First-principles data

Calculations on Y2NiAu3Ga4 (space group P-4m2) with DFT (r2SCAN) yield a mean Bader basin volume (Y) of 16.2 Å³, a mean Bader basin volume (Ni) of 15.9 Å³, a mean Bader basin volume (Au) of 25.5 Å³ and a mean Bader basin volume (Ga) of 15.6 Å³. Calculations on NbKSe3 (space group Pm-3m, No. 221) with DFT (r2SCAN) yield a density of states within about 0.2 eV of the Fermi level of 0.451 states/eV per atom. With r²SCAN + SOC, we obtain for SnIn2S (space group I-42d, No. 122) (remark: The undoped crystal's own electrons and holes change the coefficient by 10 μV/K or more up to 10¹⁹ per cm³ at 300 K, up to 10²⁰ at 600 K and up to 10²⁰ at 900 K, and the second set's often at heavier doping and lower temperature too. Those values, of which some even have their sign reversed, hang on the gap, and on giving electrons and holes the same relaxation time. r2SCAN can close a real gap. HSE06 gives these bands a gap of 0.25 eV) a undoped Seebeck coefficient (a, 300 K) of -58 μV/K, a undoped Seebeck coefficient (a, 600 K) of -69 μV/K, a undoped Seebeck coefficient (a, 900 K) of -71 μV/K, a undoped Seebeck coefficient (c, 300 K) of -63 μV/K, a undoped Seebeck coefficient (c, 600 K) of -60 μV/K and a undoped Seebeck coefficient (c, 900 K) of -63 μV/K. With r²SCAN+rVV10, we obtain for VU2Se6 (space group C2/m, No. 12) a formation energy of -1.23 eV/atom. With Boltzmann equation in PET-MAD, on a structure that the potential relaxed and DFT didn't, we obtain for kesterite SnZnCu2S4 (temperature: 300) a mean lattice thermal conductivity at 300 K by the Boltzmann equation in a learned potential of 6.61 W/(m K), a lattice thermal conductivity in its best direction at 300 K by the Boltzmann equation in a learned potential of 6.84 W/(m K), a lattice thermal conductivity in its worst direction at 300 K by the Boltzmann equation in a learned potential of 6.49 W/(m K), a ratio of the best direction's lattice thermal conductivity to the worst's at 300 K by the Boltzmann equation in a learned potential of 1.05, a mean lattice thermal conductivity with one isotope of each element at 300 K by the Boltzmann equation in a learned potential of 6.66 W/(m K) and a mean width of the phonons, as a share of their frequency, at 300 K by the Boltzmann equation in a learned potential of 2.55 %. When SnZnCu2S4 (I-4) is measured, the thermal conductivity is 5.1 W/(m K) (single crystal, 295 K, 3-omega method). With SevenNet-l3i5 (machine-learned potential), we obtain for HfSr2O3F2 (space group P4/nmm, No. 129) a lowest optical phonon at the zone centre (negative if imaginary) of -30.90 cm⁻¹. Calculations on HfRhBi (space group F-43m) (at 300 K) with DFT (r2SCAN) yield a cubic forces at classical thermal displacements percent of harmonic of 14, a four phonon percent of heat carrying phonons scattering of 4 and a tunnelling percent of conductivity of 0.00. With r²SCAN+rVV10, we obtain for Tm2K3SbTe6 (space group C2/m, No. 12) a hole mass (at 2° from a) of 0.75 m_e, a hole mass (along b) of 0.83 m_e and a hole mass (at 2° from the normal to the ab plane) of 13 m_e. Calculations on CuRe2N4H12O8 (space group P-1, No. 2) with r²SCAN+rVV10 yield an electron mass (at 2° from [01−1]) of 2.1 m_e and an electron mass (at 11° from [111]) of 10 m_e. With hybrid DFT (HSE06), we obtain for VCu2RbS4 (space group Ama2, No. 40) (remark: without LO-TO splitting) a highest zone-center phonon frequency of 495 cm-1. Calculations on PtAg2F6 (space group R-3, No. 148) with PET-MAD-S 1.6 (machine-learned potential) yield a lowest optical phonon at the zone centre (negative if imaginary) of 52.82 cm⁻¹. With DFT (r2SCAN), we obtain for Nb2S3 (space group C2/m, No. 12) a magnetisation of 0.012 T and a spin polarisation at Fermi level of 1 %. With r²SCAN+rVV10, we obtain for AsSe6IF6 (space group P2/c, No. 13) an energy above hull of 0.0 meV/atom, a cohesive energy of 3.06 eV/atom, a density of 4.26 g/cm³ and a formation energy with spin-orbit coupling of -1.205 eV/atom. Calculations on CaLiBN2 (space group I-4m2, No. 119) with EV93 (remark: doubtful) yield a hole mass (harmonic mean over directions) of 3.638 m_e. Calculations on Sr4Ge5Si2 (space group P2/m) with DFT (r2SCAN) yield a unscreened plasma energy of free electrons of 3.04 eV, a least unscreened plasma energy over polarisations of 2.74 eV, a lowest plasmon of 12.91 eV, a sunlight absorbed by an opaque piece of 50 %, a daylight through a 10 nm film of 31 % and a width of hyperbolic range of 0.00 eV. With DFT (r2SCAN), we obtain for Mn5As4 (space group Cmc21) (remark: another defect is cheaper) an energy of the cheapest swap of two unlike atoms of 3.09 eV. Calculations on PdAu2Bi (space group P4/mmm) with DFT (r2SCAN) yield a reflectance (450 nm) of 55 %, a reflectance (550 nm) of 59 %, a reflectance (633 nm) of 61 % and a reflectance (650 nm) of 62 %. With r²SCAN+rVV10 with HSE06 band edges, we obtain for the SrHBr(001)/Si(100) heterojunction a valence offset (film less substrate) of -2.41 eV and a conduction offset (film less substrate) of 1.25 eV. With Boltzmann transport at a constant relaxation time (r²SCAN's bands fitted to HSE06's, with spin-orbit coupling), we obtain for Ga2Os (space group I4/mmm, No. 139) a complexity factor with 10²⁰ holes per cm³ at 600 K of 3.7. Calculations on Zn3La2Si (space group Fmmm, No. 69) with DFT (r2SCAN) yield a nearest neighbours (Zn–Si) of 2.50 Å and a nearest neighbours (La–Zn) of 3.24 Å. Calculations on C10H12MnN2O8S2 (space group P2_1/c, No. 14) with r²SCAN+rVV10 yield a quadrupole coupling size (Mn) of 21.5 MHz, a highest NQR line (Mn) of 5.99 MHz, a field gradient Vzz (S) of 1.24 ×10²¹ V/m², a field gradient's asymmetry (S) of 0.45, a quadrupole coupling size (S) of 2.08 MHz and a highest NQR line (S) of 1.07 MHz. With hybrid DFT (HSE06), we obtain for FeRuSi2 (space group P4/mmm) a sizes of the largest moments within atomic spheres (Fe) of 1.09 μB and a sizes of the largest moments within atomic spheres (Ru) of 0.13 μB. With DFT (r2SCAN), we obtain for Ti2Rb6O7 (space group P2_1/c, No. 14) a nearest neighbours (Ti–O) of 1.80 Å and a nearest neighbours (Rb–O) of 2.80 Å. With DFT (r2SCAN), we obtain for Ga3ZnNi3 (space group R-3m, No. 166) a resistivity times mean free path along worst axis of 8.35 ×10⁻¹⁶ Ω m².